We ran r²SCAN on tetragonal germanium phosphide (space group I4mm) and found that its bulk resistivity at room temperature is 6 μΩ-cm.
We ran PBEsol on Al₂Ta₃TiC₂ (space group P3m1) (at the lattice parameters of TiW₃Al₂C₂) and found that its bulk resistivity at room temperature is 17 μΩ-cm.
We ran r²SCAN on Ni₂Mg₂LiSb₂ (space group R3m) and found that its bulk resistivity at room temperature is 9 μΩ-cm.
When OsLaGe₃ (space group I4mm) is calculated with r²SCAN, the bulk resistivity at room temperature is 33 μΩ-cm.
When alpha-magnesium is calculated with r²SCAN, the bulk resistivity at room temperature is 4 μΩ-cm. Experimentally, it has a resistivity of 4.5 μΩ cm (hcp, 293 K).
When Zr (zirconium) (space group Fm3̄m) is calculated with r²SCAN, the bulk resistivity at room temperature is 35 μΩ-cm. When Zr (P63/mmc) is measured, the resistivity is 41 μΩ cm (293 K, soft).
We ran PBEsol on TiZrHf₂N₄ (space group I4̄m2) and found that its bulk resistivity at room temperature is 19 μΩ-cm.
We ran r²SCAN on hcp scandium (space group P6₃/mmc) and found that its bulk resistivity at room temperature is 58 μΩ-cm. In the lab, Sc (P63/mmc) shows a resistivity of 61 μΩ cm (hexagonal close packed, 293 K).
When PbZr₃ (space group I4/mmm) is calculated with r²SCAN, the bulk resistivity at room temperature is 58 μΩ-cm.
When alpha-Pd₃Nb is calculated with r²SCAN, the bulk resistivity at room temperature is 13 μΩ-cm.
When MgB (space group P6₃/mmc) is calculated with r²SCAN, the bulk resistivity at room temperature is 7 μΩ-cm.
When Ir₂ThB₂C (space group I4/mmm) is calculated with r²SCAN, the bulk resistivity at room temperature is 17 μΩ-cm.
We ran PBEsol on rock-salt zirconium carbide and found that its bulk resistivity at room temperature is 16 μΩ-cm. Experiment gives ZrC (Fm-3m) a resistivity of 63 μΩ cm (298 K).
We ran PBEsol on AlNb₂C MAX phase (space group P6₃/mmc) (-4.5% biaxial strain in (101̄0), no Poisson relaxation) and found that its bulk resistivity at room temperature is 12 μΩ-cm. Experiment gives unstrained AlNb2C (P63/mmc) a resistivity of 29 μΩ cm (300 K).
When YNi2B2C (space group I4/mmm) is calculated with PBEsol, the bulk resistivity at room temperature is 29 μΩ-cm. In the lab, it shows a resistivity of 36 μΩ cm (single crystal, 300 K).
When AuLuGe (space group P6₃mc) ((0001) in-plane biaxial strain of +3%) is calculated with PBEsol (remark: doubtful), the bulk resistivity at room temperature is 52 μΩ-cm. As measured, unstrained AuLuGe (P63mc) has a resistivity of 90 μΩ cm (polycrystal, 300 K).
We ran r²SCAN on CrB-type YSi (space group Cmcm) and found that its bulk resistivity at room temperature is 24 μΩ-cm. As measured, YSi (Cmcm) has a resistivity of 51 μΩ cm (293 K).
We ran r²SCAN on RuNaAs (space group P4/nmm) and found that its bulk resistivity at room temperature is 22 μΩ-cm.
When LaThBe2Si2 (space group P-3m1) is calculated with r²SCAN, the bulk resistivity at room temperature is 31 μΩ-cm.
When MoHfCO (space group P3m1) (at the lattice parameters of HfMoCN) is calculated with PBEsol, the bulk resistivity at room temperature is 60 μΩ-cm.
When HgY (space group Pm3̄m) is calculated with r²SCAN, the bulk resistivity at room temperature is 32 μΩ-cm.
We ran PBEsol on InAuPd₂ (space group I4/mmm) and found that its bulk resistivity at room temperature is 4 μΩ-cm.
We ran PBEsol on MoSi2-type Ti2Pd (space group I4/mmm) (+0.75% biaxial strain in the (001) plane) and found that its bulk resistivity at room temperature is 15 μΩ-cm.
We ran r²SCAN on Hf2TcIr (space group Fm-3m) and found that its bulk resistivity at room temperature is 7 μΩ-cm.
When Pt₂Ba (space group Fd3̄m) is calculated with PBEsol, the bulk resistivity at room temperature is 25 μΩ-cm.
When W₂Ta (space group P3̄m1) is calculated with PBEsol, the bulk resistivity at room temperature is 4 μΩ-cm.
When Ta3Se2 (space group I4/mmm) is calculated with PBEsol, the bulk resistivity at room temperature is 27 μΩ-cm.
When PdTe2 (space group P-3m1) (at 1 GPa) is calculated with PBEsol (remark: doubtful: the k-mesh, or the interpolation on it, may be too coarse), the bulk resistivity at room temperature is 17 μΩ-cm. Measurements on PdTe2 (P-3m1) at ambient pressure find a resistivity of 23 μΩ cm (single crystal, 295 K, electrical transport).
We ran r²SCAN on Al₂CuNi (space group P4/mmm) and found that its bulk resistivity at room temperature is 6 μΩ-cm.
We ran r²SCAN on Sc₄N₃S (space group R3̄m) and found that its bulk resistivity at room temperature is 19 μΩ-cm.
When Au₄Mg₂BaSi₂ (space group P4/mmm) is calculated with r²SCAN, the bulk resistivity at room temperature is 19 μΩ-cm.
When hexagonal tantalum diboride is calculated with r²SCAN, the bulk resistivity at room temperature is 12 μΩ-cm. Experimentally, it has a resistivity of 37 μΩ cm (hexagonal).